* cubic NaSeTl (F-43m): r2SCAN volume per atom 27.9 Å3/atom
* trigonal Au3RbTe2 (P-3m1): HSE06 calculated band gap 2.12 eV
* IrRhAl2 (P4/mmm), 1 + 1 superlattice: PBEsol E_f -1.01 eV per atom
* fluorite CdF2 (Fm-3m): PBE calculated direct band gap 3.431 eV; vs observed: smallest direct gap 8.4 eV
* monoclinic H4Ni5O7 (C2): r2SCAN calculated direct band gap 2.34 eV
* hexagonal Au5Ba (P6/mmm): PBEsol net magnetization 0.00 μ_B/atom
* tetragonal Bi2OSrTi2 (P4/mmm): r2SCAN net magnetization 0.00 μ_B/atom
* α-Sc, -4.5% uniaxial strain along [0001], other dimensions held: PBEsol mean nearest-neighbor separation 3.077 Å, minimum first-shell distance around Sc 3.077 Å, first-shell Sc bond distance (max.) 3.277 Å
* hexagonal Cr2Mn3Ni9P7 (P-6): r2SCAN (remark: the magnetic order is undecided) maximum local magnetic moment 3.40 Bohr magnetons, magnetization 0.51 T, abs(P(E_F)) 33 %
* rocksalt FLi: PBEsol incompressibility 73 GPa; vs observed: bulk modulus 67.1 GPa (NaCl structure, 298 K, adiabatic)
* orthorhombic Ba(OH)2·H2O (Pmc2_1): PBE ρ 3.54 g/cm^3, energy relative to the most stable decomposition products -3 meV/atom, cohesive energy of the solid 4.07 eV per atom; vs observed: Ba(OH)2(H2O) (phase not stated): density 3.743 g/cm³ (298 K)
* ThPa9 (P4/nmm): r2SCAN ρ 15.24 g/cm^3, energy relative to the most stable decomposition products 40 meV/atom, cohesive energy of the solid 6.29 eV per atom, D(E_F) 2.14 per eV per atom
* La4BiSb3 (Pm-3m): PBEsol calculated band gap 0.00 eV
* CuFe2O4 (P1): r2SCAN maximum local magnetic moment 3.81 Bohr magnetons, magnetization 0.80 T, abs(P(E_F)) 92 %, magnetic energy difference ΔE = E_other − E_FM (lowest-energy other order) -150 meV per magnetic atom; vs observed: CuFe2O4 (phase not stated): saturation magnetisation 0.17 T (298 K)
* Ti (P6/mmm): r2SCAN volume per atom 17.0 Å3/atom; vs observed: Ti (P63/mmc): volume 17.66 Å³/atom (diffraction)
* galena (PbS): r²SCAN+rVV10, averaged at 300 K avg. m_h* 0.16 m₀; vs observed: hole mass 0.1 m_e (approximate)
* ThNBr (P4/nmm), no spin: r2SCAN ρ 8.02 g/cm^3, cohesive energy of the solid 6.26 eV per atom
* orthorhombic Ca2CoLiN2 (Pmmm): r2SCAN ρ 3.15 g/cm^3, cohesive energy of the solid 4.09 eV per atom
* TiWAl6 (C2/m), Cd substituting for Al (next to 8 Al, 2 Ti and 2 W), 1 in 18: r2SCAN substitution energy E_sub 1.24 eV
* rhombohedral CaCl2Hf3Se6 (R-3m): r2SCAN ρ 5.70 g/cm^3, energy relative to the most stable decomposition products 22 meV/atom, cohesive energy of the solid 5.07 eV per atom
* tetragonal F2TeTh (I-4m2): r²SCAN+D4 ρ 7.05 g/cm^3
* tetragonal CuFeSb (P4/nmm): r2SCAN maximum local magnetic moment 2.82 Bohr magnetons, magnetization 0.63 T, abs(P(E_F)) 22 %, magnetic energy difference ΔE = E_other − E_FM (lowest-energy other order) 17 meV per magnetic atom; vs observed: ordered moment 1.5 μB (for Fe, neutron powder diffraction), saturation moment per atom 0.5667 μB (polycrystal, 2 K, SQUID magnetometry)
* orthorhombic ordered Sn0.75Ge0.25O2 (Immm): PBEsol polycrystalline transverse sound velocity 3.663 km/s, Debye temperature (elastic) 539.6 K
* rhombohedral C3GaInN6 (R3c): PBEsol static dielectric constant 11.0
* rhombohedral AlGa2O6Sc (R3), substitutional Zn impurity at the Ga site (Zn_Ga) (site 2 of 2), 1 in 8: optB88-vdW calculated largest spacing between adjacent energy levels near the Fermi level 3.404 eV, calculated electronic gap between occupied and empty levels 0.000 eV
* CsTlV2F6 (P-6m2): r²SCAN+U ρ 5.27 g/cm^3, energy relative to the most stable decomposition products 111 meV/atom
* orthorhombic AuKSe (Cmme): r²SCAN+rVV10 volume per atom 31.3 Å3/atom; vs observed: AuKSe (Cmcm): volume 29.27 Å³/atom (diffraction)
* titanium on (110)-oriented GaP capped with 2 atomic layers of silicon: PBEsol decimal logarithm of the density of states at the middle of the band gap 13.75 per eV and cm², W_sep 2.88 J/m^2
* rhombohedral B6BrK3O10 (R3m): r2SCAN incompressibility 58 GPa
* orthorhombic AlCo4Mn (Cmmm): r2SCAN D(E_F) 0.47 per eV per atom
* Si:In ([In] = 10^17.25 cm⁻³) grown at 1160 °C: HSE (25% exact exchange in Si, 33% in Ge) defect energies with mass action (remark: an upper limit) common logarithm of the compensating charge per cubic centimetre 12
* tetragonal SeTa2 (P4/nmm): r²SCAN+rVV10 free-carrier plasma frequency along the direction where it is highest 3.07 eV, ħω_p,max − ħω_p,min 0.88 eV